DFT results

According to PBEsol+DMFT at 600 K, paramagnetic, orthorhombic SrMoO3 has a DFT+DMFT mass enhancement factor of 1.62, a DMFT electronic specific heat coefficient per formula unit of 7.6 mJ/(mol K²), a largest equal-time local moment ⟨m_z²⟩^(1/2) from dynamical mean-field theory (DMFT) of 1.80 μ_B, a largest long-time local moment (z component, paramagnetic DMFT) of 0.59 μ_B and a gap in the paramagnetic DMFT spectral function of 0.0 eV. Measurements on SrMoO3 (Imma) find a Sommerfeld coefficient of 7.9 mJ/(mol K²) (roughly, from the heat capacity, on single crystals).